[HSE06+SOC] BaCl₂·2H₂O [P2₁/c], holes (remark: The holes are so heavy that they may hop rather than move in bands, which the calculation assumes): Seebeck coefficient S at T = 900 K and doping concentration 1e+18 cm⁻³ = 824 μV K⁻¹, Seebeck coefficient S at T = 900 K and doping concentration 1e+19 cm⁻³ = 626 μV K⁻¹, Seebeck coefficient S at T = 900 K and doping concentration 1e+20 cm⁻³ = 428 μV K⁻¹, Seebeck coefficient S at T = 900 K and doping concentration 1e+21 cm⁻³ = 233 μV K⁻¹
[r2SCAN+rVV10] C₁₁H₁₀O₃ [P2₁]: atomic volume = 9.2 Å³/atom [measured: volume = 10.04 Å³/atom (173 K, diffraction)]
[r²SCAN] CuAuZnAl [F-43m]: optical dielectric constant (real part, 633 nm) = -7.1, ε″(633 nm) = 27
[r²SCAN] Co₂ZnC [R-3m]: mean Bader effective charge QB of Co = 0.40 e, mean Bader effective charge QB of Zn = 0.12 e, mean Bader effective charge QB of C = -0.92 e
[r²SCAN] Ti₄FeGe₃ [I4/mcm]: per-atom electron population of the occupied Ge(4p) states = 3.2, normalized first moment of the occupied Ge 4p projected density of states about EF = -3.44 eV
[PBEsol] BiSO [I4/mmm] (remark: doubtful: the gap is so narrow that the bands may be inverted): me* = 0.33 m₀
[r²SCAN] Er₅NiPb₃ [P6₃/mcm]: Vzz(Ni) = -2.28 ×10²¹ V/m², EFG asymmetry parameter η at the Ni site = 0.00, Ni NQCC (absolute value) = 8.93 MHz, highest nuclear quadrupole resonance frequency of nickel = 4.46 MHz, Vzz(Pb) = 29.3 ×10²¹ V/m², EFG asymmetry parameter η at the Pb site = 0.30
[r²SCAN] Ca2MgPd3Sn4 [P-4m2]: unscreened Drude plasma energy = 5.19 eV, minimum unscreened ħω_p over polarizations = 4.53 eV, lowest plasmon energy ħω_pl = 12.60 eV, −ε′/ε″ (633 nm) = 1.2, absorptance averaged over the solar spectrum in the opaque limit = 35 %, daylight transmittance of a 10 nm film = 52 %
[r2SCAN shifted to the HSE06 gap] Ca₅Ge₂As₆ [Pbam]: na(589 nm) = 3.68, RI at 589 nm (along b) = 3.57, nc(589 nm) = 3.53
[r2SCAN+U] K₂AgNiCl₆ [I4/m]: silver site moment = -0.31 μ_B, nickel site moment = 1.58 μ_B
[r²SCAN] (0 0 1)-oriented Sr₅W₃O₁₄ surface [Cc], Sr-terminated, with Sr and O beneath, from the bulk band edges: surface electron affinity = 0.67 eV
[r²SCAN] CsCaCuF₆ [Imma]: Ca NQCC (absolute value) = 4.33 MHz, highest nuclear quadrupole resonance frequency of calcium = 0.878 MHz, Vzz(Cu) = 5.55 ×10²¹ V/m², EFG asymmetry parameter η at the Cu site = 0.01, Cu NQCC (absolute value) = 29.5 MHz, highest nuclear quadrupole resonance frequency of copper = 14.8 MHz